Calculated properties

compound & space group & case & theory & remark & result & lab value \\
\hline
LaSr2Zn & P4mm & - & r²SCAN & - & magnetic moment 0.2 Bohr magnetons per atom & - \\
GaSb3O6 & P21/c & - & r2SCAN+rVV10 with the gap of HSE06, with independent particles & - & film k at 193 nm 1.12; index of refraction of the film at 193 nm 2.34 & - \\
GaSi2HS & R3m & - & r2SCAN+rVV10 & - & V/N 19 Å3/atom & - \\
InO6PuRh & P-31c & - & r2SCAN+U & - & V/N 12 Å3/atom & - \\
Cu(O2)F & C2221 & at 600 K & r2SCAN+rVV10 & - & cubic anharmonic force as a percentage of the harmonic force at classical thermal displacements 23; 100 × τ_4ph⁻¹/τ_total⁻¹ for heat-carrying modes 18; coherences' conductivity κC as a percentage of total lattice thermal conductivity 10 & - \\
WFeRhIr & I-4m2 & - & r²SCAN & - & Re εr at 633 nm wavelength 13; imaginary part of the dielectric function at 633 nm 34 & - \\
Mg2In3Sn4 & C2/m & - & r²SCAN & - & In 5s electron count per atom (filled states) 1.4; band center ε_5s − EF of occupied In states -4.79 eV; In 5p electron count per atom (filled states) 1.8; band center ε_5p − EF of occupied In states -3.59 eV; Sn 5s electron count per atom (filled states) 1.6; band center ε_5s − EF of occupied Sn states -7.01 eV & - \\
CaMg2Rh & Cmcm & - & r²SCAN & - & density of states at the Fermi level 0.42 per eV per atom & - \\
AuCu2Mg2Sc2Zn & P-4m2 & neutral Cu vacancy, site 1a at 0 0 0, Cu-rich & r²SCAN & - & formation energy before relaxation 0.65 eV; change in total magnetic moment 0.0 μB & - \\
CaIrO3-type magnesium metagermanate & - & -0.5% biaxial strain in the (100) plane & PBEsol & - & total (electronic + ionic) dielectric constant 19 & unstrained MgGeO3 (Pbca): static permittivity 6.8 (polycrystal, microwave dielectric measurement) \\
B10FeY2 & Pbam & - & r²SCAN & - & magnetic moment 0.0 Bohr magnetons per atom & - \\
Cr0.5W0.5B & I4_1/amd & chemically disordered alloy & r²SCAN & - & mixing energy per atom (ΔE_mix) 19.0 meV/atom; regular-solution interaction parameter 0.152 eV per shared site; ρ_calc 11.3 g/cm³; excess volume relative to Vegard's law 2.3 % & - \\
B2Co2La3N3 & I4/mmm & - & r²SCAN & metallic, and in good metals electrons carry most of the heat & K/G 2.17; P-wave velocity VP 6.04 km s⁻¹; transverse sound velocity 3.23 km s⁻¹; vm 3.60 km s⁻¹; Debye temperature θD 446 K; glass limit of κ_lat 1.2 W/m·K & - \\
GeNb6Ta2(10-11) & R-3 & - & r²SCAN & - & workfunction 4.0 eV & - \\
FeO6TeYb & P-31c & - & r2SCAN+U & - & electric field gradient Vzz at Fe 2.60 ×10²¹ V/m²; quadrupole asymmetry parameter for iron 0.00; electric field gradient Vzz at Te 1.91 ×10²¹ V/m²; quadrupole asymmetry parameter for tellurium 0.00; electric field gradient Vzz at O 9.64 ×10²¹ V/m²; quadrupole asymmetry parameter for oxygen 0.70 & - \\
AlCa3P3(101) & Pnma & terminated by Ca (out of CaP) over P (out of CaP) and Ca & r²SCAN & - & outward displacement of the outermost Ca atoms relative to the slab centre 0.04 angstrom & - \\
BaMg2Zn2Ge2 & R-3m & - & r²SCAN & - & electric field gradient Vzz at Ba -2.62 ×10²¹ V/m²; quadrupole asymmetry parameter for barium 0.00; Ba quadrupolar coupling constant CQ (absolute value) 15.0 MHz; highest ν_NQR(Ba) 7.48 MHz; electric field gradient Vzz at Mg 0.11 ×10²¹ V/m²; quadrupole asymmetry parameter for magnesium 0.00 & - \\
BZr2 & R-3m & - & r²SCAN & - & E_form -0.4 eV atom⁻¹ & - \\
CrO7TaTb2 & P4_122 & - & r2SCAN+U & - & rigidity modulus 108 GPa; E 273 GPa & - \\
Pd2BiSb & Pbcm & - & r²SCAN & - & mean atoms-in-molecules (AIM) charge on Pd -0.42 e; mean atoms-in-molecules (AIM) charge on Bi 0.42 e; mean atoms-in-molecules (AIM) charge on Sb 0.42 e & - \\
sodium magnesium phosphate (NaMgPO4) & Pnma & - & r²SCAN & - & ρ_calc 3.16 g/cm³; decomposition energy ΔEd (compound minus competing phases) -16 meV/atom; atomization energy per atom 5.21 eV atom⁻¹ & - \\
GeHfTe3 & Pnma & - & r2SCAN+rVV10 & - & E_form -0.6 eV atom⁻¹ & - \\
F8HgK2Sr & P2/m & - & r²SCAN & - & magnetic moment 0.2 Bohr magnetons per atom & - \\
C6H4N2S3 & Cc & - & r2SCAN+rVV10 shifted to the HSE06 gap & - & principal index of refraction at λ = 589 nm with vibration direction 47° from c 1.85; refractive index for 589 nm light polarised parallel to the b-axis 2.03; index of refraction at 589 nm along a principal axis tilted 43° from a 2.12 & - \\